With Hartree-Fock, we obtain for nickel(II) orthosilicate spinel ((110) in-plane biaxial strain of -1.6%) a largest spin moment on one atom of 1.899 μB, an energy relative to the unstrained cell of 6.855 meV/atom and a mean in-plane stress, positive in tension of -7.292 GPa. Measurements on unstrained Ni2SiO4 (Pnma) find an ordered moment of 2.08 μB (for Ni, 2 K, neutron powder diffraction).
Calculations on Mo$_2$S$_3$Se (P$\bar{6}$m2, #187) with r2SCAN+rVV10 yield a mean Bader basin volume (Mo) of 12.7 Å³, a mean Bader basin volume (Se) of 22.9 Å³ and a mean Bader basin volume (S) of 21.2 Å³.
With r2SCAN, we obtain for N$_2$OZr$_2$ (I4/mmm, #139) a mean electron effective mass of 0.40 m_e.
Calculations on β-AlIn$_{0.5}$Ga$_{0.5}$O$_3$/β-Al$_{0.5}$In$_{0.25}$Ga$_{1.25}$O$_3$ on a (010) β-In$_{0.25}$Ga$_{1.75}$O$_3$ substrate with a dielectric-dependent hybrid+SOC yield an electron barrier from the first layer into the second of 0.115 eV, a calculated first layer's gap of 5.085 eV and a calculated second layer's gap of 5.067 eV.
With r2SCAN, we obtain for Al$_4$Au$_4$Pd$_5$ (I4/m, #87) a states at Fermi level with spin-orbit coupling of 0.26 per eV per atom.
With r2SCAN+rVV10 with HSE06 band edges, we obtain for the trigonal MgO$_2$H$_2$(0001)/trigonal silica(10$\bar{1}$0) heterojunction a valence offset (film less substrate) of -0.105 eV and a conduction offset (film less substrate) of -1.43 eV.
With Meep, on r2SCAN, we obtain for Ca$_8$Ni (Fm$\bar{3}$m, #225) a wire-grid extinction ratio at 193 nm of 0.7 dB and a wire-grid transmittance at 193 nm of 13 %.
Calculations on Cl$_6$CsInNp (P312, #149) with r2SCAN+U yield a magnetisation of 0.097 T.